Simulation summary

r2SCAN meta-GGA gives KN3 in R-3m an atomic volume of 20.3 Å³/atom. When KN3 (I4/mcm) is measured, the volume is 16.62 Å³/atom (diffraction).
Boltzmann equation in r2SCAN predicts that SrPtRh2O6 in Cmcm (temperature: 300) has a r2SCAN BTE lattice thermal conductivity at 300 K, averaged over x, y and z of 20.98 W m-1 K-1.
r2SCAN meta-GGA gives ZnCdGaAl3O8 in R3m an atomic volume of 10.2 Å³/atom.
rev-vdW-DF2 predicts that AlBAs2 in Pmma has a D_calc of 3.610 g/cc, an average nearest-neighbor distance of 2.068 Å, an a of 7.103 Å, a b lattice parameter of 3.655 Å, a unit cell dimension c of 6.649 Å and a mean first-shell distance ⟨R⟩ for the As site of 2.016 Å.
HSE06+D3 predicts that Mg3SbAs in C2/m has a ΔEf of -0.57 eV/atom.
r2SCAN meta-GGA predicts that niobium indium carbide MAX phase in P63/mmc has a B0 of 170 GPa.
PBEsol, harmonic predicts that KTb2CuS4 in Cmcm has an ω_max (PBEsol phonons) of 335 1/cm, a most negative phonon frequency (PBEsol, 0 if no imaginary modes) of 0 1/cm, a minimum PBEsol ω_opt at Γ (< 0 if imaginary) of 35 1/cm, a Cu-projected mean phonon frequency from PBEsol of 127 1/cm, a PBEsol rms displacement of Cu along one axis at 298 K of 0.106 Å and a PBEsol rms displacement of Cu along one axis at 0 K of 0.0493 Å.
r2SCAN+U gives CoFe5O8 in C2/m an atomic volume of 10.7 Å³/atom.
PET-OMAD, anharmonic (SCPH), static frequency at 300 K (on a structure that the potential relaxed and DFT didn't) gives CuSn3SbTe5 in R3m (temperature: 300) a static ω(Γ) of the lowest optical branch at T = 300 K (SCPH, MLIP) of 28 1/cm.
RPBE gives BaCo12B6 in R-3m (compare: mixture) a GGA-RPBE atomic volume of 10.61 Å³/atom, an E_form (GGA-RPBE) of -0.209 eV/atom and a RPBE max. site moment of 1.02 μ_B.
DFT (PBEsol) predicts that Mg3CdTe4 in Cm has an electron effective mass m* of 0.15 mₑ.
PET-OMAD-S (machine-learned potential) gives Al3PAs2 in I-4m2 an atomic volume of 22.0 Å³/atom.
HSE06@PBE predicts that W4Se7Te in P3m1 (-3.6% biaxial strain parallel to (0001), zero out-of-plane strain) has a theoretical band gap of 1.12 eV.
r2SCAN meta-GGA predicts that NiCr2O4 in C2/m has a D_calc of 5.29 g/cc, a decomposition energy (negative if stable) of 27 meV per atom and a cohesive energy of the solid of 5.33 eV/atom. Experiment gives NiCr2O4 (spinel, Fd-3m) a density of 5.27 g/cm³.
r2SCAN+rVV10 predicts that MgZnSe2 in P-4m2 has a ΔEf of -1.12 eV/atom.
r2SCAN+rVV10 predicts that fluorite-type barium bromide has an atomic volume of 37.5 Å³/atom. In experiments on BaBr2 (Pnma), the volume is 33.90 Å³/atom (diffraction).
PET-MAD-S 1.6 (machine-learned potential) gives zinc-blende ZnSe in F-43m (biaxially strained by +3% in the (110) plane) a total energy per atom referenced to zero strain of 14.96 meV per atom and an average in-plane stress (σxx + σyy)/2 (tensile > 0) of 3.382 GPa.
r2SCAN+rVV10 gives In2TeSe2 in I41md an electron Fröhlich coupling constant α of 0.65, a Fröhlich polaron binding energy for electrons of 12.6 meV, a Fröhlich polaron coupling constant αh of valence-band holes of 1.52, a large-polaron binding energy Ep (holes) of 30.1 meV, a static dielectric constant used in the polaron calculation of 8.8 and an average LO phonon energy of 19 meV.
r2SCAN+rVV10 predicts that CsYHgTe3 in Cmcm has a D_calc of 6.08 g/cc, a decomposition energy (negative if stable) of -26 meV per atom and a cohesive energy of the solid of 3.42 eV/atom.
r2SCAN+rVV10 gives CsMo3S6 in P-62m a ΔEf of -1.02 eV/atom.
PET-OMAD-S (machine-learned potential) gives Sc2BC2 in I4/mmm an atomic volume of 11.5 Å³/atom.
r2SCAN, of the electrons alone, at long wavelengths gives Tl2Pb(SeO4)2 in R-3m a double refraction of 0.004 and a real part of the refractive index of 2.000.
DFT (PBE) gives BaFeO2F in P4/mmm a D_calc of 6.07 g/cc, a decomposition energy (negative if stable) of 203 meV per atom, a cohesive energy of the solid of 5.10 eV/atom and a total density of states (TDOS) at EF of 0.22 per eV per atom.
DFT (PBEsol) predicts that CsCl-type ScAg (remark: doubtful: the average over energy may be far from the value at the Fermi level itself, and can even change the other way) has an electronic density of states near the Fermi level (within about 0.4 eV) of 0.985 states/eV per atom.
HSE06 hybrid DFT gives MgZrF6 in Fm-3m an atomic volume of 15.9 Å³/atom.
r2SCAN+rVV10 predicts that CsTlBi2S4 in R-3m has a total magnetic moment per atom of 0.00 μ_B/atom.
DFT (PBEsol) predicts that chalcopyrite lithium indium diselenide has a c33 of 48.73 GPa, a c44 of 17.81 GPa, a Poisson's ratio (Voigt–Reuss–Hill average) of 0.324, an isotropic aggregate VP of 3.298 km/s, a vt (polycrystal) of 1.683 km/s and a ΘD (elastic) of 189.0 K. Experimentally, LiInSe2 (Pna21) has a Debye temperature of 265 K (calorimetric, adiabatic microcalorimetry from 2 K).
r2SCAN, with polar phonons by Feynman's polaron gives octalithium plumbate in R-3 a large-polaron mass m_pol (electrons) of 1.245 mₑ.
DFT-LDA gives a neutral vacant Se site (Vac_Se) in α-cadmium indium selenide (28 atoms per supercell) a theoretical widest band gap in the vicinity of the Fermi level of 1.031 eV and a theoretical E_gap (HOMO-LUMO) of 1.031 eV. Experiment gives undoped CdIn2Se4 (α, P-42m) a band gap of 1.61 eV (83 K, indirect, photoconductivity).
HSE03 predicts that cooperite (platinum(II) sulfide) has a theoretical band gap of 1.43 eV. Measurements on it find an optical gap of 0.8 eV (298 K).
r2SCAN meta-GGA gives TbTl in P4/mmm an atomic volume of 26.8 Å³/atom. Measurements on TbTl (Pm-3m) find a volume of 26.58 Å³/atom (diffraction).
the learned potential PET-OMATPES, at its own relaxed structure and not DFT's gives CdNiC2N2 in P31m a MLIP-relaxed volume of 13.82 Å³/atom, a MLIP formation energy (MLIP-relaxed structures) of 0.355 eV/atom and a ΔE_MLIP vs. competing phases (all phases MLIP-relaxed) of 384 meV per atom.